DFT results

compound, space group, system, theory, remark, result, measured
Al8Fe4Sc, "I4/mmm, no. 139", -, r²SCAN, -, mean phonon frequency (Sc) 186 cm-1; mean phonon frequency (Fe) 226 cm-1; mean phonon frequency (Al) 282 cm-1, -
O12PuRb2U3, "R-3m, no. 166", -, r²SCAN, -, energy above hull 68 meV/atom; cohesive energy 6.19 eV/atom; density 6.19 g/cm³; formation energy with spin-orbit coupling -3.175 eV/atom, -
lithium peroxide (LiO), "C2/m, no. 12", -, HSE, -, theoretical smallest direct gap 5.151 eV, "LiO (P63/mmc): optical gap = 3.0 eV (powder, 295 K, UV/Vis diffuse reflectance)"
AlLaO6SrTi, "F-43m, no. 216", -, HSE, -, magnetic moment 0.0 μB/atom, -
lanthanum oxytelluride (La2O2Te), "I4/mmm, no. 139", "La-site Zr, growth conditions giving the lowest defect formation energy", r2SCAN with HSE06 band edges, -, formation energy with Fermi level in mid gap 0.33 eV, -
O6Sc3Y, "P21/m, no. 11", "temperature: 300, carriers: electrons, doping: 19", r²SCAN, -, "ratio of the best axis's peak power factor with electrons at 300 K by AMSET to the worst axis's at that doping 2.1; peak figure of merit with electrons at 300 K for an assumed lattice 0.18; electrons' deformation potential 2.4 eV; electronic permittivity, as AMSET was given it 4.5; static permittivity, as AMSET was given it 19.8; polar phonon's effective energy 78 meV", -
a-ZrO2 covered by crystalline Cr3Ni, -, -, r2SCAN with HSE06 band edges, a learned potential made the glass; doubtful, hole barrier 3.833 eV, -
"amorphous zinc indium zirconium gallium oxide (In/(Zn+In+Zr+Ga) = 0.26, Zr/(Zn+In+Zr+Ga) = 0.15, Ga/(Zn+In+Zr+Ga) = 0.13)", -, -, r2SCAN+rVV10, a learned potential made the glass, electronic dielectric constant 4.22; static dielectric constant 17.4, -
MgPd2Y2, "Immm, no. 71", -, r²SCAN, -, field gradient Vzz (Y) 2.28 ×10²¹ V/m²; field gradient's asymmetry (Y) 0.45; field gradient Vzz (Mg) 2.41 ×10²¹ V/m²; field gradient's asymmetry (Mg) 0.46; quadrupole coupling size (Mg) 11.6 MHz; highest NQR line (Mg) 3.34 MHz, -
AuBa2Pd3Sn4, "P-4m2, no. 115", -, r²SCAN, -, states at Fermi level with spin-orbit coupling 0.50 per eV per atom, -
MoTa on amorphous SiO2, -, -, r²SCAN, a learned potential made the glass, effective work function 3.93 eV; work function of the parted electrode 3.97 eV; unrelaxed work of separation 2.04 J/m², -
Ti2Nb2AgCu5, P4mm, -, r²SCAN, -, density 8.037 g/cm³; mean distance to the nearest neighbour 2.631 Å; lattice constant a 3.224 Å; lattice constant c 14.06 Å; mean distance from the Nb site to its first shell of neighbours 2.882 Å, -
BaPd2SnBi, P21/m, -, r2SCAN+rVV10, -, volume 25 Å³/atom, -
La2Ru2B2C, C2/m, -, r²SCAN, -, unscreened plasma energy of free electrons 2.83 eV; least unscreened plasma energy over polarisations 1.78 eV; lowest plasmon 12.94 eV; sunlight absorbed by an opaque piece 52 %; daylight through a 10 nm film 31 %; width of hyperbolic range 0.00 eV, -
InScZn, "P63/mmc, no. 194", -, r²SCAN, -, "electrons per atom (filled shells, In 5p) 3.0; band centre from the Fermi level (filled shells, In 5p) -2.70 eV", -
MgZr3Co2, P4/mmm, -, r²SCAN, -, quadrupole coupling size (Co) 2.66 MHz; highest NQR line (Co) 0.570 MHz, -
AcAl3B4O12, "R32, no. 155", -, r²SCAN, -, field gradient Vzz (Al) 0.55 ×10²¹ V/m²; field gradient's asymmetry (Al) 0.04; quadrupole coupling size (Al) 1.96 MHz; highest NQR line (Al) 0.587 MHz; field gradient Vzz (Ac) -18.0 ×10²¹ V/m²; field gradient's asymmetry (Ac) 0.00, -
Al6LaY5, "Immm, no. 71", -, r²SCAN, -, unscreened plasma energy of free electrons 3.43 eV; least unscreened plasma energy over polarisations 3.32 eV; lowest plasmon 13.31 eV; plasmonic quality −ε1/ε2 at 633 nm 0.10; sunlight absorbed by an opaque piece 41 %; daylight through a 10 nm film 16 %, -
BeCu2SnTe4, "I-4, no. 82", uniaxial [100] strain of -1.6%, MACE-MPA-0 (machine-learned potential), -, "energy relative to the unstrained cell 0.831 meV/atom; uniaxial stress, positive in tension -0.597 GPa", -
ordered Mg0.5Zn0.5O, "I-42d, no. 122", -, r²SCAN, -, electronic permittivity by r2SCAN 3.42, -
Cs2EuMgSb2, "P-4m2, no. 115", -, r2SCAN+U, -, Neel temperature 12 K; mean field temperature 24 K; Curie Weiss temperature -29 K; magnon bandwidth 1.7 meV; fastest magnon speed 0.97 km/s; slowest magnon speed 0.23 km/s, -
BHO3Rb2, "Pnma, no. 62", -, r²SCAN, -, "electrons per atom (filled shells, Rb 4p) 6.0; band centre from the valence band top (filled shells, Rb 4p) -9.80 eV; electrons per atom (filled shells, H 1s) 0.4; band centre from the valence band top (filled shells, H 1s) -6.92 eV; electrons per atom (filled shells, B 2p) 1.1; band centre from the valence band top (filled shells, B 2p) -3.93 eV", -
F-43m GaAs (110)/Fm-3m CdF2 (110), -, -, r2SCAN+rVV10 with HSE06 band edges, -, valence offset (film less substrate) 4.85 eV; conduction offset (film less substrate) 0.927 eV, -
SrCu2GeS4, C2, -, r²SCAN, -, gap slope with pressure -55.4 meV/GPa; theoretical gap slope with log volume 2.30 eV; theoretical least direct gap slope with log volume 2.30 eV; hydrostatic bulk modulus 41.5 GPa, -